Computed values

r2SCAN gives Zn3(BO3)(PO4) in Cm a hydrostatic pressure coefficient of the energy gap of 39.1 meV/GPa, a calculated dE_g/d ln V of -4.02 eV, a calculated a<sub>V</sub> (lowest direct gap) of -3.52 eV and a bulk modulus of elasticity of 103 GPa.
r2SCAN gives Cu<sub>5</sub>GaP in No. 123 an electric field gradient (EFG) V<sub>zz</sub> at gallium nuclei of -4.52 ×10²¹ V/m², an electric field gradient asymmetry η at the gallium nucleus of 0.00, a Ga quadrupolar coupling constant C<sub>Q</sub> (absolute value) of 18.7 MHz, a max. NQR freq. (Ga) of 9.34 MHz, an electric field gradient (EFG) V<sub>zz</sub> at phosphorus nuclei of 6.03 ×10²¹ V/m² and an electric field gradient asymmetry η at the phosphorus nucleus of 0.00.
r2SCAN+rVV10 gives MgHg2CdTe4 in I-42m a convex hull distance ΔE<sub>hull</sub> of 11 meV/atom, a cohesive energy of 2.29 eV/atom, a ρ of 6.34 g/cm³ and a spin-orbit-corrected formation energy per atom of -0.460 eV/atom.
r2SCAN gives Cs2CaTa6Cl18 in R-3 a Fröhlich coupling constant α for holes of 5.19, an E<sub>b</sub> (hole polaron) of 125 meV and a mean longitudinal optical phonon energy of 22 meV.
r2SCAN predicts that Ba2RhOF6 in Cc has a volume per atom of 15 A^3/atom.
r2SCAN gives the (0 0 1) Mg<sub>2</sub>B<sub>24</sub>C surface in No. 118 (terminated by 2 B, with 10 B beneath) an electron work function of 5.0 eV.
r2SCAN+rVV10 predicts that KNa2GdI6 in C2 (remark: the magnetic order is undecided) has a net magnetization of 0.7 μ_B/atom.
r2SCAN+rVV10 gives Sr<sub>2</sub>Pd in No. 12 a Pd 4d orbital occupancy per atom of 9.7 and a Pd 4d-band center vs. E<sub>F</sub> (occupied states) of -2.77 eV.
In experiments on In2O3 (R-3c), the volume is 12.61 Å³/atom (diffraction). r2SCAN predicts that corundum-type In2O3 in R-3c has a volume per atom of 13 A^3/atom.
r2SCAN gives La<sub>6</sub>Al<sub>2</sub>GeS<sub>14</sub> in No. 143 an avg. Bader charge (La) of 1.96 e, an avg. Bader charge (Al) of 2.34 e, an avg. Bader charge (Ge) of 1.44 e and an avg. Bader charge (S) of -1.28 e.
r2SCAN+rVV10 predicts that C<sub>9</sub>H<sub>3</sub>FMn<sub>2</sub>O<sub>6</sub> in No. 15 has a hole effective mass along [010] of 3.6 mₑ, a hole effective mass at 19° from the normal to the ab plane of 6.9 mₑ and an effective hole mass along a direction 19° from the a axis of 26 mₑ.
HISS gives Mg<sub>4</sub>Pt<sub>3</sub>AuAlGa in No. 1 a calculated E<sub>g</sub> of 0.0 eV.
r2SCAN predicts that Ca<sub>4</sub>Mg<sub>3</sub>Cu in No. 123 has a dip position in the reflection spectrum of 520 nm and a reflectivity at the bottom of the spectral dip of 55 %.
r2SCAN+rVV10 predicts that a-SiAsSbSe (atomic ratio Si:As:Sb:Se = 9:21:40:30) (remark: a learned potential made the glass; this method failed its lab check; its conductivities tend to be low) has an Allen-Feldman thermal conductivity at room temperature of 0.145 W m⁻¹ K⁻¹ and a D<sub>th</sub> at room temperature of 0.110 mm²/s.
r2SCAN with spin–orbit coupling gives free holes in 4H-zinc sulfide a S (300 K, doping 1e+18 cm⁻³) of 564 uV/K, a S (300 K, doping 1e+19 cm⁻³) of 369 uV/K, a S (300 K, doping 1e+20 cm⁻³) of 190 uV/K and a S (300 K, doping 1e+21 cm⁻³) of 59 uV/K.
LDA gives MnFe3Co2 in Cmmm a net magnetization of 2.1 μ_B/atom.